Within r²SCAN, orthorhombic WMoO₆ in Amm2, orthorhombic is found to have an atomic volume of 14.1 Å3/atom.
Within r2SCAN+rVV10, CsYCuBr5 in C2/c is found to have an atomic volume of 34.2 Å3/atom.
Within r²SCAN, tetragonal Mn₃CoAl₄ in P4/mmm, tetragonal is found to have an atomic volume of 12.9 Å3/atom.
Within EAM (force field), tetragonal Pt₂NiAg in P4/mmm, tetragonal is found to have an atomic volume of 14.1 Å3/atom.
monoclinic LiTaI₆ in C2/m, monoclinic was studied in HSE06+D3, where its atomic volume equals 38.4 Å3/atom.
monoclinic MgCdHgS₃ in Cm, monoclinic was studied in r²SCAN, where its atomic volume equals 24.6 Å3/atom.
Within r²SCAN, monoclinic MgRu₂O₅ in Cm, monoclinic is found to have an atomic volume of 11.8 Å3/atom.
Within SOGGA, 9R-ZnS in R3m is found to have an atomic volume of 19.0 Å3/atom. In experiments on ZnS (8-layer polytype, P63mc), the volume is 19.71 Å³/atom (diffraction).
Within vdW-DF-cx, tetragonal FrCs₂NbO₄ in I4̄2m, tetragonal is found to have an atomic volume of 25.8 Å3/atom.
Within r²SCAN, tetragonal SrFeRhSi₂ in I4̄m2, tetragonal is found to have an atomic volume of 17.7 Å3/atom.
orthorhombic Hg₄As₂O₇ in Pnma, orthorhombic was studied in r²SCAN, where its atomic volume equals 17.4 Å3/atom. As measured, it has a volume of 16.95 Å³/atom (diffraction).
rhombohedral Sc₂SeS in R3m, rhombohedral was studied in GGA-PBEsol, where its atomic volume equals 18.6 Å3/atom.
Within r2SCAN+rVV10, monoclinic AlTaWO₇ in Cc, monoclinic is found to have an atomic volume of 10.6 Å3/atom.
rhombohedral La₂GeS in R3̄m, rhombohedral was studied in r2SCAN+rVV10, where its atomic volume equals 28.2 Å3/atom.
Within r²SCAN, monoclinic AgFe₂S₃ in P2₁/c, monoclinic is found to have an atomic volume of 20.6 Å3/atom. Experiment gives it a volume of 20.59 Å³/atom (diffraction).
trigonal IrSeF in P3m1, trigonal was studied in PET-MAD-S 1.6+D3(BJ) (machine-learned potential), where its atomic volume equals 16.7 Å3/atom.
Within SCAN+rVV10, monoclinic indium(III) bromide (InBr₃) in C2/m, monoclinic is found to have an atomic volume of 31.3 Å3/atom. As measured, InBr3 (C2/m) has a volume of 30.33 Å³/atom (diffraction).
hexagonal manganese germanium nitride (MnGeN₂) in P6₃/mmc, hexagonal was studied in SevenNet-l3i5 (machine-learned potential), where its atomic volume equals 11.2 Å3/atom.
Within GGA-PBEsol, rhombohedral Sn₂SiGe₂ in R3m, rhombohedral is found to have an atomic volume of 26.7 Å3/atom.
Within HSE, orthorhombic SrMgCl₄ in Cmmm, orthorhombic is found to have an atomic volume of 27.5 Å3/atom.
monoclinic MoW₃ in P2/m, monoclinic was studied in EAM (force field), where its atomic volume equals 15.9 Å3/atom.
Within mBEEF, monoclinic LiSn₂I₅ in C2, monoclinic (-1% uniaxial strain along [100]) is found to have an atomic volume of 41.8 Å3/atom.
RhPd14Sn in Amm2 was studied in r²SCAN, where its atomic volume equals 15.2 Å3/atom.
Within r²SCAN, Zr9C in P-3m1 is found to have an atomic volume of 21.9 Å3/atom.